ordered Hf0.25Zr0.75O2 (P-1), electrons by HSE06 + spin-orbit coupling → Seebeck coefficient at 600 K (doping 1e+18 per cm³) -685 μV/K, Seebeck coefficient at 600 K (doping 1e+19 per cm³) -487 μV/K, Seebeck coefficient at 600 K (doping 1e+20 per cm³) -291 μV/K, Seebeck coefficient at 600 K (doping 1e+21 per cm³) -117 μV/K
ZnCoSb (F-43m) by r²SCAN → electrons per atom (filled shells, Sb 5p) 3.8, band centre from the Fermi level (filled shells, Sb 5p) -3.91 eV
Tm2GeAt2 (P-3m1) by r2SCAN+rVV10 shifted to the HSE06 gap → refractive index at 589 nm (across c) 3.02, refractive index at 589 nm (along c) 3.26
In2Pd9Hf (P4/mmm) by r²SCAN → plasma frequency 3.75 eV, rms Fermi velocity 4.23 ×10⁵ m/s, resistivity times mean free path 17.8 ×10⁻¹⁶ Ω m², lowest plasma frequency 2.58 eV, highest plasma frequency 4.21 eV, resistivity times mean free path along best axis 15.0 ×10⁻¹⁶ Ω m²
Cu7Ba5K7O12 (Cm) by r2SCAN+U → density 4.36 g/cm³, energy above competing phases 10 meV/atom
Hf3NbRu2 (I-4m2) by PBEsol → density of states within about 0.4 eV of the Fermi level 0.715 states/eV per atom, shear modulus (Hill average) 77.13 GPa, Young's modulus (Hill average) 201.9 GPa, highest zone-centre vibration of the computed cell 218.1 cm⁻¹, Poisson's ratio (Hill average) 0.309, longitudinal speed of sound in a polycrystal 4.612 km/s
C6H12O6 (P21) by r2SCAN+rVV10 → calculated band gap 6.00 eV
Mg2Au3Sn (P4/mmm) by r²SCAN → states at the Fermi level per eV per atom of its element (Au 5d) 0.046, states at the Fermi level per eV per atom of its element (Sn 5s) 0.070, states at the Fermi level per eV per atom of its element (Sn 5p) 0.33
monazite-type calcium selenate by r²SCAN → volume 13.1 Å³/atom
Pt3Pd2Mo (Cmmm) by r²SCAN → field gradient Vzz (Mo) 1.80 ×10²¹ V/m², quadrupole coupling size (Mo) 0.958 MHz, highest NQR line (Mo) 0.257 MHz, field gradient Vzz (Pd) -4.52 ×10²¹ V/m², field gradient's asymmetry (Pd) 0.56
Cs2AgBiBr6 (Fm-3m) by vdW-DF-cx → elastic constant C33 45.4 GPa, elastic constant C44 7.7 GPa, elastic constant C66 7.7 GPa [experiment: C44 10.1 GPa (single crystal, 293 K, Brillouin light scattering)]
C-type scandium(III) oxide, Mg_i center by HSE06 (remark: further charges may be stable) → emission width at 300 K (hole capture at charge +1) 0.66 eV
NaTlLaCl5 (C2/c) by r2SCAN+rVV10 → energy above hull 125 meV/atom, cohesive energy 3.95 eV/atom, density 3.55 g/cm³, formation energy with spin-orbit coupling -2.140 eV/atom
Al0.9375In0.0625Sb/Cd0.5625Hg0.4375Se heterojunction, (110) orientation, at the in-plane lattice constant of GaSb by HSE06 + spin-orbit coupling (remark: this method failed a lab check: barrier for electrons) → electron barrier from the first layer into the second -1.555 eV
NbNaS2 (P-6m2), -2% (0001) biaxial strain by HLE17 (remark: doubtful) → hole mass (harmonic mean over directions) 0.898 m_e
Ga2CoMg8 (C2/m) by r²SCAN → mean Bader charge (Mg) 1.37 e, mean Bader charge (Co) -4.50 e, mean Bader charge (Ga) -3.24 e
Sr2BiCrO6 (C2/m) by r2SCAN+U → elastic constant (C11) 260 GPa, elastic constant (C12) 79.7 GPa, elastic constant (C13) 113 GPa, elastic constant (C22) 259 GPa, elastic constant (C23) 96.5 GPa, elastic constant (C33) 260 GPa
diamond-cubic germanium (Fd-3m), Sb_Ge–Sn_Ge center by r²SCAN → lowest energy found relative to the nearest pair (charge +1, 4.01 Å apart) 0.01 eV, lowest energy found relative to the nearest pair (charge +1, 4.71 Å apart) -0.01 eV, lowest energy found relative to the nearest pair (charge +1, 5.68 Å apart) 0.00 eV
Ga2Au3Pt (Cmc21) by r²SCAN → resistivity times mean free path along worst axis 18.5 ×10⁻¹⁶ Ω m²
C0.031Si0.969 (Fd-3m), random alloy by HSE06 → calculated band gap 1.12 eV
Tl3LaSc2Te6 (C2/m) by r2SCAN+rVV10 → formation energy -1.14 eV/atom
PdNi3La2Si4 (P-4m2) by r²SCAN → states at the Fermi level 0.59 per eV per atom
Na3AlAsP (C2/m) by vdW-DF-C09 → volume 22.9 Å³/atom
Pm-3m NiAl(111) on I4/m Ga2Te5(100) by r2SCAN+rVV10 → shortest distance across 2.54 Å, interface dipole -0.192 eV
Ga3In2La3O12 (Ia-3d) by r²SCAN → lattice thermal conductivity in its best direction at 300 K by the Boltzmann equation in r2SCAN 7.59 W/(m K)
AlInHf4N2 (P-6m2) by r²SCAN → mean interband ε2 from 800 to 2500 nm 23
Ni5Te (P-62m) by r²SCAN → states at the Fermi level per eV per atom of its element (Ni 3d) 0.97, states at the Fermi level per eV per atom of its element (Te 5s) 0.10, states at the Fermi level per eV per atom of its element (Te 5p) 0.24
AgPS (Pnma), N on S's site, in the growth that favours it most by r2SCAN with HSE06 band edges → formation energy with Fermi level in mid gap 2.16 eV
Ga2Pr (P6/mmm) by r²SCAN → volume 22.9 Å³/atom [experiment: volume 22.83 Å³/atom (diffraction)]
V4SnO12 (C2) by r²SCAN → powder d 4.08 pm/V, largest d with pump and harmonic polarised alike 5.90 pm/V, Miller ratio 0.189 pm/V
U2PaNa3Se6 (C2/m) by r2SCAN+rVV10 → formation energy -1.54 eV/atom
AlGa4Fe (I4/mcm) by r²SCAN → elongation of the equilibrium shape 1.07, flatness of the equilibrium shape 1, share of the equilibrium shape on its main form of face 21 %, mean surface energy of the equilibrium shape 1.04 J/m², formation energy of a 5 nm particle 0.079 eV per atom, sphericity of the equilibrium shape 0.97